crystal & symmetry & case & functional & volume [Å³/atom] & expt. \\
\hline
Ni2Rh2GeSi & P4mm & - & r2SCAN & 12.5 & - \\
Al7PAs2Sb4 & R3m & under 4 GPa pressure & HSE06 & 24.7 & - \\
PdZn & P213 & - & PET-OMat-S (machine-learned potential) & 14.9 & PdZn (P4/mmm): volume 14.06 Å³/atom (diffraction) \\
Nb3Mo3Al2 & R32 & - & PBEsol & 15.9 & - \\
KIrS2 & R-3m & - & MACE-MPA-0 (machine-learned potential) & 20.8 & - \\
Ce5UN6 & C2/m & - & r2SCAN & 16.1 & - \\
Ti2TaAlC2 & P63/mmc & - & r2SCAN & 12.9 & - \\
K2CuAuO4 & Amm2 & - & MACE-MPA-0+D3(BJ) (machine-learned potential) & 18.5 & - \\
Sc5Se7 & C2/m & - & r2SCAN & 22.2 & - \\
Ti2Rh & I4/mmm & biaxially strained by +0.5% in the (100) plane & SCAN+rVV10 & 15.1 & - \\
Bi2O3 & R-3c & - & LDA & 15.7 & Bi2O3 (P-421c): volume 16.91 Å³/atom (diffraction) \\
LaGa2 & P6/mmm & -2% uniaxial strain parallel to [1-100] & MS2 & 23.2 & unstrained LaGa2 (P6/mmm): volume 23.79 Å³/atom (diffraction) \\
Bi5CuS8 & C2 & - & r2SCAN & 24.8 & - \\
LaY2In & Immm & - & r2SCAN & 32.0 & - \\
Ti3WO8 & C2/m & - & r2SCAN+rVV10 & 10.5 & - \\
Sc3As2S & Immm & -3% biaxial strain in the (100) plane & LDA & 17.7 & - \\